According to r²SCAN, D03 Ta3W has a phonon frequency ω of the mode with the highest Raman intensity of 156 1/cm.
According to r²SCAN, AsP2O7 in P1 has a phonon frequency ω of the mode with the highest Raman intensity of 1305 1/cm, a strongest Raman peak area as % of total spectral area of 11, an absolute Raman efficiency of the dominant peak of 120 ×10⁻⁹ per cm per sr, a total Raman scattering efficiency of 1100 ×10⁻⁹ per cm per sr and an average electronic dielectric constant of 2.99.
According to r²SCAN, Mg5Se4S in Immm has a phonon frequency ω of the mode with the highest Raman intensity of 294 1/cm, a strongest Raman peak area as % of total spectral area of 34, an absolute Raman efficiency of the dominant peak of 12 ×10⁻⁹ per cm per sr, a total Raman scattering efficiency of 34 ×10⁻⁹ per cm per sr and an average electronic dielectric constant of 5.58.
At the r2SCAN+rVV10 and r2SCAN level, CsTmSiS4 in P212121 shows a phonon frequency ω of the mode with the highest Raman intensity of 409 1/cm, a strongest Raman peak area as % of total spectral area of 40, an absolute Raman efficiency of the dominant peak of 350 ×10⁻⁹ per cm per sr, a total Raman scattering efficiency of 860 ×10⁻⁹ per cm per sr and an average electronic dielectric constant of 4.33.
According to r²SCAN, CuNbO3 (copper niobium oxide) in C2/m has a phonon frequency ω of the mode with the highest Raman intensity of 834 1/cm, a strongest Raman peak area as % of total spectral area of 41, an absolute Raman efficiency of the dominant peak of 5300 ×10⁻⁹ per cm per sr, a total Raman scattering efficiency of 13000 ×10⁻⁹ per cm per sr and an average electronic dielectric constant of 5.78.
According to r²SCAN, CaCu5-type SrCu5 in P6/mmm has a phonon frequency ω of the mode with the highest Raman intensity of 123 1/cm.
At the r²SCAN level, LiSr3Be3(BO3)3F4 in R3m shows a phonon frequency ω of the mode with the highest Raman intensity of 991 1/cm, a strongest Raman peak area as % of total spectral area of 19, an absolute Raman efficiency of the dominant peak of 7.1 ×10⁻⁹ per cm per sr, a total Raman scattering efficiency of 38 ×10⁻⁹ per cm per sr and an average electronic dielectric constant of 2.50.
At the r²SCAN level, Sr2AlO3F in P4/nmm shows a phonon frequency ω of the mode with the highest Raman intensity of 212 1/cm, a strongest Raman peak area as % of total spectral area of 43, an absolute Raman efficiency of the dominant peak of 20 ×10⁻⁹ per cm per sr, a total Raman scattering efficiency of 46 ×10⁻⁹ per cm per sr and an average electronic dielectric constant of 3.09.
According to r²SCAN, InGaSiF6 in P3m1 has a phonon frequency ω of the mode with the highest Raman intensity of 54 1/cm, a strongest Raman peak area as % of total spectral area of 38, an absolute Raman efficiency of the dominant peak of 50 ×10⁻⁹ per cm per sr, a total Raman scattering efficiency of 130 ×10⁻⁹ per cm per sr and an average electronic dielectric constant of 2.86.
According to r²SCAN, Na(C2H5O2N)(NO3) in Cc has a phonon frequency ω of the mode with the highest Raman intensity of 3065 1/cm, a strongest Raman peak area as % of total spectral area of 12, an absolute Raman efficiency of the dominant peak of 56 ×10⁻⁹ per cm per sr, a total Raman scattering efficiency of 480 ×10⁻⁹ per cm per sr and an average electronic dielectric constant of 2.27.
According to r2SCAN+rVV10 and r2SCAN, Sb3AsS6 in Pmc2_1 has a phonon frequency ω of the mode with the highest Raman intensity of 59 1/cm, a strongest Raman peak area as % of total spectral area of 18, an absolute Raman efficiency of the dominant peak of 25000 ×10⁻⁹ per cm per sr, a total Raman scattering efficiency of 140000 ×10⁻⁹ per cm per sr and an average electronic dielectric constant of 11.48.
At the r2SCAN+rVV10 and r2SCAN level, Au2(SeO3)2(SeO4) in Cmc2_1 shows a phonon frequency ω of the mode with the highest Raman intensity of 528 1/cm, a strongest Raman peak area as % of total spectral area of 22, an absolute Raman efficiency of the dominant peak of 940 ×10⁻⁹ per cm per sr, a total Raman scattering efficiency of 4200 ×10⁻⁹ per cm per sr and an average electronic dielectric constant of 4.35.
At the r2SCAN+rVV10 and r2SCAN level, KSnAs (potassium tin arsenide) in P6_3mc shows a phonon frequency ω of the mode with the highest Raman intensity of 188 1/cm, a strongest Raman peak area as % of total spectral area of 36, an absolute Raman efficiency of the dominant peak of 1200 ×10⁻⁹ per cm per sr, a total Raman scattering efficiency of 3400 ×10⁻⁹ per cm per sr and an average electronic dielectric constant of 8.75.
According to r²SCAN, NiAs-type nickel(II) telluride has a phonon frequency ω of the mode with the highest Raman intensity of 120 1/cm.
At the r2SCAN+rVV10 and r2SCAN level, Zn2TeSe in R3m shows a phonon frequency ω of the mode with the highest Raman intensity of 157 1/cm, a strongest Raman peak area as % of total spectral area of 56, an absolute Raman efficiency of the dominant peak of 170 ×10⁻⁹ per cm per sr, a total Raman scattering efficiency of 300 ×10⁻⁹ per cm per sr and an average electronic dielectric constant of 7.22.
According to r²SCAN, Cu2HgO4 in I41/amd has a phonon frequency ω of the mode with the highest Raman intensity of 623 1/cm, a strongest Raman peak area as % of total spectral area of 64, an absolute Raman efficiency of the dominant peak of 6900 ×10⁻⁹ per cm per sr, a total Raman scattering efficiency of 11000 ×10⁻⁹ per cm per sr and an average electronic dielectric constant of 8.23.
At the r²SCAN level, Tb2OSeF2 in P6_3/m shows a phonon frequency ω of the mode with the highest Raman intensity of 161 1/cm and an average electronic dielectric constant of 4.43.
According to r²SCAN, AgBS2 in R3c has a phonon frequency ω of the mode with the highest Raman intensity of 66 1/cm, a strongest Raman peak area as % of total spectral area of 18, an absolute Raman efficiency of the dominant peak of 300 ×10⁻⁹ per cm per sr, a total Raman scattering efficiency of 1700 ×10⁻⁹ per cm per sr and an average electronic dielectric constant of 5.10.
At the r²SCAN level, lithium hydrazinium fluoroberyllate (LiBeN2H5F4) in Pna2_1 shows a phonon frequency ω of the mode with the highest Raman intensity of 3193 1/cm, a strongest Raman peak area as % of total spectral area of 22, an absolute Raman efficiency of the dominant peak of 37 ×10⁻⁹ per cm per sr, a total Raman scattering efficiency of 170 ×10⁻⁹ per cm per sr and an average electronic dielectric constant of 2.02.
According to r²SCAN, luzonite-type InGa3P4 has a phonon frequency ω of the mode with the highest Raman intensity of 340 1/cm, a strongest Raman peak area as % of total spectral area of 64, an absolute Raman efficiency of the dominant peak of 760 ×10⁻⁹ per cm per sr, a total Raman scattering efficiency of 1200 ×10⁻⁹ per cm per sr and an average electronic dielectric constant of 9.54.
At the r2SCAN+rVV10 and r2SCAN level, CdZnTe2 (cadmium zinc telluride) in I-42d shows a phonon frequency ω of the mode with the highest Raman intensity of 54 1/cm, a strongest Raman peak area as % of total spectral area of 60, an absolute Raman efficiency of the dominant peak of 440 ×10⁻⁹ per cm per sr, a total Raman scattering efficiency of 740 ×10⁻⁹ per cm per sr and an average electronic dielectric constant of 7.70.
According to r²SCAN, CuAlGeS4 in I-4 has a phonon frequency ω of the mode with the highest Raman intensity of 315 1/cm, a strongest Raman peak area as % of total spectral area of 39, an absolute Raman efficiency of the dominant peak of 4900 ×10⁻⁹ per cm per sr, a total Raman scattering efficiency of 13000 ×10⁻⁹ per cm per sr and an average electronic dielectric constant of 6.53.
According to r²SCAN, cation-ordered rocksalt lithium orthoniobate has a phonon frequency ω of the mode with the highest Raman intensity of 827 1/cm, a strongest Raman peak area as % of total spectral area of 36, an absolute Raman efficiency of the dominant peak of 240 ×10⁻⁹ per cm per sr, a total Raman scattering efficiency of 670 ×10⁻⁹ per cm per sr and an average electronic dielectric constant of 3.70.
At the r²SCAN level, AlNb3(PO4)6 in R3 shows a phonon frequency ω of the mode with the highest Raman intensity of 1325 1/cm, a strongest Raman peak area as % of total spectral area of 20, an absolute Raman efficiency of the dominant peak of 170 ×10⁻⁹ per cm per sr, a total Raman scattering efficiency of 820 ×10⁻⁹ per cm per sr and an average electronic dielectric constant of 3.23.
At the r2SCAN+rVV10 and r2SCAN level, Bi6WO12 (bismuth tungsten oxide) in R-3 shows a phonon frequency ω of the mode with the highest Raman intensity of 146 1/cm, a strongest Raman peak area as % of total spectral area of 21, an absolute Raman efficiency of the dominant peak of 1200 ×10⁻⁹ per cm per sr, a total Raman scattering efficiency of 6000 ×10⁻⁹ per cm per sr and an average electronic dielectric constant of 6.19.
According to r²SCAN, K2TiSi3O9 in R3 has a phonon frequency ω of the mode with the highest Raman intensity of 909 1/cm, a strongest Raman peak area as % of total spectral area of 11, an absolute Raman efficiency of the dominant peak of 24 ×10⁻⁹ per cm per sr, a total Raman scattering efficiency of 220 ×10⁻⁹ per cm per sr and an average electronic dielectric constant of 2.81.
At the r²SCAN level, Ba3SiO5 in P-43m shows a phonon frequency ω of the mode with the highest Raman intensity of 166 1/cm, a strongest Raman peak area as % of total spectral area of 49, an absolute Raman efficiency of the dominant peak of 53 ×10⁻⁹ per cm per sr, a total Raman scattering efficiency of 110 ×10⁻⁹ per cm per sr and an average electronic dielectric constant of 3.31.
According to r2SCAN+rVV10 and r2SCAN, BaAgAuGeS4 in C2 has a phonon frequency ω of the mode with the highest Raman intensity of 347 1/cm, a strongest Raman peak area as % of total spectral area of 29, an absolute Raman efficiency of the dominant peak of 2100 ×10⁻⁹ per cm per sr, a total Raman scattering efficiency of 7200 ×10⁻⁹ per cm per sr and an average electronic dielectric constant of 6.23.
In the lab, Sn0.25Pb0.75Te (alloy, Fm-3m) shows an electronic permittivity of 38 (film, 300 K, infrared reflectivity). At the r2SCAN+rVV10 and r2SCAN level, Pb3SnTe4 (lead tin telluride) in Pmn2_1 shows a phonon frequency ω of the mode with the highest Raman intensity of 75 1/cm, a strongest Raman peak area as % of total spectral area of 20, an absolute Raman efficiency of the dominant peak of 79000 ×10⁻⁹ per cm per sr, a total Raman scattering efficiency of 390000 ×10⁻⁹ per cm per sr and an average electronic dielectric constant of 14.47.
At the r2SCAN+rVV10 and r2SCAN level, ilmenite-type TlSbO3 in R-3 shows a phonon frequency ω of the mode with the highest Raman intensity of 61 1/cm, a strongest Raman peak area as % of total spectral area of 42, an absolute Raman efficiency of the dominant peak of 760 ×10⁻⁹ per cm per sr, a total Raman scattering efficiency of 1800 ×10⁻⁹ per cm per sr and an average electronic dielectric constant of 4.24.
According to r2SCAN+rVV10 and r2SCAN, ZnGaAlTe2Se2 in P1 has a phonon frequency ω of the mode with the highest Raman intensity of 123 1/cm, a strongest Raman peak area as % of total spectral area of 56, an absolute Raman efficiency of the dominant peak of 4400 ×10⁻⁹ per cm per sr, a total Raman scattering efficiency of 7900 ×10⁻⁹ per cm per sr and an average electronic dielectric constant of 7.26.
According to r²SCAN, Ba2Ho(BO3)2Cl in P2_1/m has a phonon frequency ω of the mode with the highest Raman intensity of 336 1/cm and an average electronic dielectric constant of 3.12.